Computed values

zinc blende cadmium sulfide (CdS) (F-43m), pressure: 2 GPa by PET-OMAD-S (machine-learned potential) -> average linear CTE at 300 K 1.217 ×10⁻⁶ K⁻¹, Grüneisen coefficient at a temperature of 300 K 0.159, molar heat capacity at constant pressure and 300 K 46.04 J/(mol K), entropy (298.15 K) 72.68 J/(mol K) [experimental value: CdS (P63mc) at ambient pressure: Grüneisen parameter 0.49 (298 K); CdS (wurtzite, P63mc) at ambient pressure: linear thermal expansion coefficient 4 10⁻⁶/K, heat capacity 48.6 J/(mol K) (single crystal, 298 K), standard entropy 71 J/(mol K) (298 K)]
AlIn3P4 (P-43m) by PET-OMAD-S (machine-learned potential) -> average linear CTE at 300 K 3.700 ×10⁻⁶ K⁻¹, Grüneisen coefficient at a temperature of 300 K 0.499, molar heat capacity at constant pressure and 300 K 177.92 J/(mol K), entropy (298.15 K) 238.40 J/(mol K)
HfSnO4 (I41md) by PET-OMAD-S (machine-learned potential) -> average linear CTE at 300 K 3.354 ×10⁻⁶ K⁻¹, Grüneisen coefficient at a temperature of 300 K 0.756, molar heat capacity at constant pressure and 300 K 115.92 J/(mol K), entropy (298.15 K) 119.76 J/(mol K)
ZnCd3Se4 (P-43m) by GGA-PBEsol -> average linear CTE at 300 K 5.032 ×10⁻⁶ K⁻¹, Grüneisen coefficient at a temperature of 300 K 0.560, molar heat capacity at constant pressure and 300 K 192.24 J/(mol K), entropy (298.15 K) 330.96 J/(mol K)
rock salt lead telluride (PbTe) by GGA-PBEsol -> average linear CTE at 300 K 18.62 ×10⁻⁶ K⁻¹, Grüneisen coefficient at a temperature of 300 K 2.073, molar heat capacity at constant pressure and 300 K 51.08 J/(mol K), entropy (298.15 K) 109.18 J/(mol K) [experimental value: linear thermal expansion coefficient 20 10⁻⁶/K (rock-salt, 300 K), Grüneisen parameter 2.03 (rocksalt, temperature-independent value, diffraction), heat capacity 50.5 J/(mol K) (298 K), standard entropy 110 J/(mol K) (298.15 K, evaluated compilation)]
cesium chloride (CsCl) (R-3m) by GGA-PBEsol -> average linear CTE at 300 K 49.26 ×10⁻⁶ K⁻¹, Grüneisen coefficient at a temperature of 300 K 2.283, molar heat capacity at constant pressure and 300 K 54.14 J/(mol K), entropy (298.15 K) 101.84 J/(mol K) [experimental value: CsCl (Pm-3m): linear thermal expansion coefficient 55.5 10⁻⁶/K (298 to 573 K, thermomechanical analyser), Grüneisen parameter 1.98 (298.15 K, thermodynamic), standard entropy 101 J/(mol K) (298.15 K, evaluated compilation); CsCl (sII): heat capacity 52.5 J/(mol K) (298.15 K)]
NbV (Pm-3m) by GGA-PBEsol -> average linear CTE at 300 K 7.856 ×10⁻⁶ K⁻¹, Grüneisen coefficient at a temperature of 300 K 1.635, molar heat capacity at constant pressure and 300 K 50.02 J/(mol K), entropy (298.15 K) 67.06 J/(mol K)
rock-salt RbCl (Fm-3m) by GGA-PBEsol -> average linear CTE at 300 K 37.13 ×10⁻⁶ K⁻¹, Grüneisen coefficient at a temperature of 300 K 1.603, molar heat capacity at constant pressure and 300 K 51.62 J/(mol K), entropy (298.15 K) 95.06 J/(mol K) [experimental value: linear thermal expansion coefficient 35.3 10⁻⁶/K (NaCl structure, 283 K, dilatometer), Grüneisen parameter 1.39 (NaCl structure, from thermal data), heat capacity 51.2 J/(mol K) (298 K), standard entropy 95.9 J/(mol K) (298.15 K, evaluated compilation)]
copper (Cu) (Fm-3m) by GGA-PBEsol -> average linear CTE at 300 K 14.16 ×10⁻⁶ K⁻¹, Grüneisen coefficient at a temperature of 300 K 2.037, molar heat capacity at constant pressure and 300 K 24.24 J/(mol K), entropy (298.15 K) 31.25 J/(mol K) [experimental value: linear thermal expansion coefficient 16.7 10⁻⁶/K (298 K), Grüneisen parameter 1.96 (derived from expansion, compressibility and heat capacity), heat capacity 24.4 J/(mol K) (298.15 K, evaluated compilation), standard entropy 33.3 J/(mol K) (fcc, 298 K)]
LiMg7 (P-6m2) by GGA-PBEsol -> average linear CTE at 300 K 23.78 ×10⁻⁶ K⁻¹, Grüneisen coefficient at a temperature of 300 K 1.405, molar heat capacity at constant pressure and 300 K 194.00 J/(mol K), entropy (298.15 K) 243.92 J/(mol K)
B1 sodium fluoride (NaF) by GGA-PBE -> average linear CTE at 300 K 33.40 ×10⁻⁶ K⁻¹, Grüneisen coefficient at a temperature of 300 K 1.574, molar heat capacity at constant pressure and 300 K 47.66 J/(mol K), entropy (298.15 K) 53.12 J/(mol K) [experimental value: linear thermal expansion coefficient 36 10⁻⁶/K (NaCl type), Grüneisen parameter 1.5 (295 K, quoted experimental value), heat capacity 46.8 J/(mol K) (298 K), standard entropy 51 J/(mol K) (cubic, 298 K)]
CsCl-type MgAg by GGA-PBE -> average linear CTE at 300 K 22.51 ×10⁻⁶ K⁻¹, Grüneisen coefficient at a temperature of 300 K 2.013, molar heat capacity at constant pressure and 300 K 49.92 J/(mol K), entropy (298.15 K) 78.52 J/(mol K) [experimental value: linear thermal expansion coefficient 21 10⁻⁶/K (293 K), heat capacity 48.8 J/(mol K) (290 to 373 K, mean over 17-100 C)]
rock-salt LiCl (Fm-3m) by GGA-PBEsol -> average linear CTE at 300 K 41.11 ×10⁻⁶ K⁻¹, Grüneisen coefficient at a temperature of 300 K 1.863, molar heat capacity at constant pressure and 300 K 49.00 J/(mol K), entropy (298.15 K) 57.28 J/(mol K) [experimental value: linear thermal expansion coefficient 44 10⁻⁶/K (rocksalt, 293 K), Grüneisen parameter 1.69 (NaCl structure, 298 K, thermodynamic), heat capacity 12 cal/(mol K) (298 K), standard entropy 59.29 J/(mol K) (NaCl type, 298 K)]
Ag3Ir (Pm-3m) by GGA-PBEsol -> average linear CTE at 300 K 12.48 ×10⁻⁶ K⁻¹, Grüneisen coefficient at a temperature of 300 K 2.395, molar heat capacity at constant pressure and 300 K 101.08 J/(mol K), entropy (298.15 K) 158.60 J/(mol K)
B1 sodium chloride (NaCl) by GGA-PBEsol -> average linear CTE at 300 K 36.38 ×10⁻⁶ K⁻¹, Grüneisen coefficient at a temperature of 300 K 1.604, molar heat capacity at constant pressure and 300 K 50.28 J/(mol K), entropy (298.15 K) 71.40 J/(mol K) [experimental value: linear thermal expansion coefficient 39.5 10⁻⁶/K (283 K), Grüneisen parameter 1.55, heat capacity 50.5 J/(mol K) (298 K), standard entropy 72.1 J/(mol K) (298.15 K, evaluated compilation)]
lime (calcium oxide) (CaO) by PET-OMAD-S (machine-learned potential) -> average linear CTE at 300 K 12.00 ×10⁻⁶ K⁻¹, Grüneisen coefficient at a temperature of 300 K 1.524, molar heat capacity at constant pressure and 300 K 43.10 J/(mol K), entropy (298.15 K) 41.26 J/(mol K) [experimental value: linear thermal expansion coefficient 13.6 10⁻⁶/K (NaCl type, mean coefficient on heating, labelled alpha-1000), Grüneisen parameter 1.31, heat capacity 42.049 J/(mol K) (single crystal, 298.15 K), standard entropy 9.5 cal/(mol K) (cubic)]